First-principles data

Calculations on Ir incorporated on the Si sublattice in hexagonal chromium disilicide (substitution level 1/18) with r²SCAN yield a cell length a of 4.421 Å, a unit-cell edge length c of 6.283 Å, an average bond length at the dopant site (10 nearest neighbors) of 2.539 Å and an atomic volume change ΔΩ/Ω_0 of 2.013 %. Calculations on InGaS2 (R3m) (-3% biaxial strain in the (0001) plane) with r2SCAN+D3(BJ) yield a cell length a of 3.601 Å, a unit-cell edge length c of 24.39 Å, a ρ of 4.523 g/cc, a mean nearest-neighbour distance of 2.399 Å, a d_min(Ga–first shell) of 2.332 Å and a longest center-to-vertex distance in the Ga coordination polyhedron of 2.612 Å. With r²SCAN, we obtain for trigonal magnesium antimonide (Mg3Sb2) (P-3m1) (under uniaxial strain of +1.5% in the [0001] direction) a cell length a of 4.556 Å, a unit-cell edge length c of 7.353 Å, a ρ of 3.976 g/cc, a mean nearest-neighbour distance of 2.881 Å, a d_min(Sb–first shell) of 2.821 Å and a longest center-to-vertex distance in the Sb coordination polyhedron of 3.124 Å. In the lab, Mg3Sb2 (trigonal A-type rare earth oxide structure, P-3m1) shows a = 4.56, c = 7.229 Å (powder XRD). In the lab, unstrained Mg3Sb2 (P-3m1) shows a density of 4.09 g/cm³. With r²SCAN, we obtain for Li incorporated on the Si sublattice in tetragonal silica (SiO2) (I-42d) (doped with 25% lithium) a cell length a of 5.210 Å, a unit-cell edge length c of 8.485 Å, an average bond length at the dopant site (4 nearest neighbors) of 1.917 Å and an atomic volume change ΔΩ/Ω_0 of 28.69 %.